DFT results

| crystal | symmetry | system | method | result | experiment |
|---|---|---|---|---|---|
| C$_{17}$H$_{16}$N$_{4}$S | P$\bar{1}$ | - | HSE | calculated minimum direct energy gap 2.54 eV; calculated E$_{g}$ (with SOC) 2.48 eV | - |
| Pb$_{8}$O$_{3}$(B$_{2}$O$_{5}$)(BO$_{3}$)$_{2}$ | Aea2 | - | HSE | calculated minimum direct energy gap 3.61 eV; calculated E$_{g}$ (with SOC) 3.45 eV; calculated lowest direct bandgap including spin-orbit interaction 3.45 eV | - |
| CsAuSe2S | C2/c | - | HSE | calculated minimum direct energy gap 2.33 eV; calculated E$_{g}$ (with SOC) 2.06 eV; calculated lowest direct bandgap including spin-orbit interaction 2.26 eV | - |
| NiTiO3 | R3c | - | HSE | calculated minimum direct energy gap 4.09 eV | - |
| Ba$_{6}$PtTi$_{5}$O$_{18}$ | P3m1 | - | HSE | calculated minimum direct energy gap 3.70 eV; calculated E$_{g}$ (with SOC) 3.37 eV; calculated lowest direct bandgap including spin-orbit interaction 3.54 eV | - |
| KLiSrCl$_{4}$ | P2$_{1}$/m | - | HSE | calculated minimum direct energy gap 6.45 eV; calculated E$_{g}$ (with SOC) 6.45 eV | - |
| Sn2OF5 | C2/m | - | GW (G0W0@r2SCAN) | calculated minimum direct energy gap 5.42 eV; quasiparticle weight at the valence band maximum 0.80; Z factor at the conduction band edge 0.84; calculated E$_{g}$ (with SOC) 4.84 eV; calculated lowest direct bandgap including spin-orbit interaction 5.42 eV | - |
| Ba3Y2O6 | I4/mmm | - | HSE | calculated minimum direct energy gap 3.99 eV; calculated E$_{g}$ (with SOC) 3.99 eV | - |
| LiSi$_{2}$B | P4$_{2}$/nmc | - | HSE | calculated minimum direct energy gap 1.74 eV; calculated E$_{g}$ (with SOC) 1.60 eV | - |
| K$_{3}$Li(SeO$_{3}$)$_{2}$ | P$\bar{3}$m1 | - | HSE | calculated minimum direct energy gap 5.61 eV; calculated E$_{g}$ (with SOC) 5.50 eV | - |
| LiPb$_{2}$Br$_{4}$Cl | C2/m | - | HSE | calculated minimum direct energy gap 3.92 eV; calculated E$_{g}$ (with SOC) 3.11 eV; calculated lowest direct bandgap including spin-orbit interaction 3.31 eV | - |
| Zn2TaN3 | Cmc21 | - | HSE | calculated minimum direct energy gap 3.55 eV; calculated E$_{g}$ (with SOC) 3.46 eV | Zn2TaN3 (alloy, P63mc): band gap 2.4 eV (film, UV-Vis absorption) |
| RbSbBrF$_{3}$ | P$\bar{1}$ | - | HSE | calculated minimum direct energy gap 4.94 eV; calculated E$_{g}$ (with SOC) 4.69 eV; calculated lowest direct bandgap including spin-orbit interaction 4.85 eV | - |
| RbInO$_{2}$ | R$\bar{3}$m | - | HSE | calculated minimum direct energy gap 3.89 eV | - |
| LaGeBO5 | P31 | - | HSE | calculated minimum direct energy gap 6.15 eV; D$_{calc}$ 5.16 g cm⁻³; E$_{compound}$ − E$_{competing}$ phases -12 meV/atom | - |
| CsRbPtSe2 | Imm2 | - | HSE | calculated minimum direct energy gap 2.63 eV; calculated E$_{g}$ (with SOC) 2.02 eV; calculated lowest direct bandgap including spin-orbit interaction 2.60 eV | - |
| Si$_{3}$As$_{4}$ | P2$_{1}$/m | - | HSE | calculated minimum direct energy gap 1.77 eV | - |
| AlSe | R3m | - | HSE | calculated minimum direct energy gap 2.94 eV | - |
| Na3Cd2HfO6 | C2/m | - | HSE | calculated minimum direct energy gap 0.33 eV | - |
| AsIO5 | Cc | - | HSE | calculated minimum direct energy gap 3.95 eV; calculated E$_{g}$ (with SOC) 3.85 eV; calculated lowest direct bandgap including spin-orbit interaction 3.89 eV | - |
| Cs$_{2}$AgCaBr$_{5}$ | Cmc2$_{1}$ | - | HSE | calculated minimum direct energy gap 4.18 eV; calculated E$_{g}$ (with SOC) 4.15 eV | - |
| In$_{2}$Te$_{5}$ | C2/m | - | HSE | calculated minimum direct energy gap 1.59 eV; calculated E$_{g}$ (with SOC) 1.08 eV; calculated lowest direct bandgap including spin-orbit interaction 1.36 eV | - |
| Tl$_{4}$Ta$_{2}$S$_{11}$ | P$\bar{1}$ | r2SCAN+rVV10 optimized structure | r2SCAN0 | calculated minimum direct energy gap 3.04 eV | - |
| Fr$_{2}$PbF$_{8}$ | C2/m | - | HSE | calculated minimum direct energy gap 5.07 eV; calculated E$_{g}$ (with SOC) 4.78 eV; calculated lowest direct bandgap including spin-orbit interaction 4.81 eV | - |
| AlOF | Pnma | - | HSE | calculated minimum direct energy gap 7.83 eV | - |
| Zn3BeS4 | R3m | - | r²SCAN | calculated minimum direct energy gap 3.17 eV | - |
| Zn$_{4}$Ta$_{2}$O$_{9}$ | P$\bar{3}$c1 | - | HSE | calculated minimum direct energy gap 4.87 eV | - |
| MoHg$_{7}$P$_{13}$ | P$\bar{3}$ | - | HSE | calculated minimum direct energy gap 0.60 eV | - |
| NaY(SeO$_{3}$)$_{2}$ | Pna2$_{1}$ | - | HSE | calculated minimum direct energy gap 5.67 eV | - |
| Zn2NBr | Pnma | - | HSE | calculated minimum direct energy gap 3.40 eV; calculated E$_{g}$ (with SOC) 3.37 eV | Zn2NBr (Pna21): band gap 3.28 eV |
| Y$_{2}$Cu$_{2}$O$_{5}$ | Pnma | - | r²SCAN | calculated minimum direct energy gap 0.79 eV | - |
| CuNbO$_{3}$F | P$\bar{1}$ | - | HSE | calculated minimum direct energy gap 4.20 eV | - |